Calculated properties

Q: What does HSE06 hybrid DFT give for Ba2BiNbO6 (C2/m)?
A: The calculated lowest direct bandgap is 3.144 eV.
Experimentally, Ba2BiNbO6 (double perovskite, R-3) has a smallest direct gap of 3.24 eV (film, UV-vis transmission and reflection).